Simulation summary

Na2ZnBr2I2 in P1, in the unit cell of Ag2ZnBr2I2 by RS-DDH -> theoretical band gap 5.3 eV
LaIr2Ga5 in Immm by DFT-r2SCAN -> theoretical band gap 0.0 eV
In3AsSe3 in Cm by DFT-HSE06 -> theoretical band gap 0.9 eV
α-NaVO(PO4) by r2SCAN+U -> theoretical band gap 1.4 eV
Nd2Fe17N3 in R-3m by DFT-r2SCAN (remark: 4f levels left out) -> theoretical band gap 0.0 eV
K4ZnCdPbSn in Cm by GW (G₀W₀@r2SCAN) -> theoretical band gap 0.7 eV
Mn4GaAl3 in Pmmm, spins alternating (010) planes by DFT-r2SCAN -> theoretical band gap 0.0 eV
KHgCl3 in C2/m by DFT-HSE06 -> theoretical band gap 4.0 eV
Rb4AuBr3 in Cmmm by DFT-HSE06 -> theoretical band gap 4.0 eV
NiO2F2 in P-1, under uniaxial strain of +2.4% in the [010] direction by HISS -> theoretical band gap 2.6 eV
Y6P5Bi in C2/m by DFT-HSE06 -> theoretical band gap 0.0 eV
TiTaNbRh in F-43m by DFT (LDA) -> theoretical band gap 0.0 eV
Ba2CoZnO2S2 in P3m1, in the unit cell of Sr2CoZnO2S2 by DFT-PBEsol -> theoretical band gap 0.0 eV
GaAl3 in P6_3/mmc by DFT-r2SCAN -> theoretical band gap 0.0 eV
ZnIn2SnSb4 in I-42m by DFT-HSE06 -> theoretical band gap 0.4 eV
Sr2Sc2(B2O5)(BO3)2 in P-1 by r2SCAN0 -> theoretical band gap 7.7 eV
Ba2Li6In in P-3m1, under uniaxial strain of +1.5% in the [0001] direction by HISS -> theoretical band gap 0.0 eV
VGe in P2_13 by DFT-PBEsol -> theoretical band gap 0.0 eV
CoNiAs4 in P2/m by DFT-r2SCAN -> theoretical band gap 0.0 eV
InGa3Sn3 in P63/m by DFT-HSE06 -> theoretical band gap 0.0 eV
Ru2NiAl3 in Cmmm, on the lattice of Ru2PtAl3 by DFT-r2SCAN -> theoretical band gap 0.0 eV
Nb4GaSnC2 in P-6m2 by DFT-r2SCAN -> theoretical band gap 0.0 eV
Pb2SSe in P4/nmm by GW (G₀W₀@PBE) -> theoretical band gap 0.6 eV [measured: PbS0.5Se0.5 (alloy, Fm-3m): band gap 0.33 eV (300 K)]
Tl2AgAlCl6 in P-3m1 by DFT-HSE06 -> theoretical band gap 4.6 eV
Mg4AuTl in I422 by DFT-PBEsol -> theoretical band gap 0.0 eV
C6H8N2O3 in C2/c, under 3 GPa pressure by HSE06+D3(BJ) -> theoretical band gap 4.4 eV
MgAg2SiS4 in I-42m by RS-DDH+SOC -> theoretical band gap 2.9 eV
PmPdSbO6 in P-31c by DFT-r2SCAN (remark: 4f levels left out) -> theoretical band gap 2.2 eV
Hf10NiPd in C2/m by DFT-PBEsol -> theoretical band gap 0.0 eV
CdAlAsS in R3m by r2SCAN+rVV10 -> theoretical band gap 1.8 eV
CdInON in Pca21 by DFT-HSE06 -> theoretical band gap 0.7 eV
C22H17As in P21 by DFT-HSE06 -> theoretical band gap 2.6 eV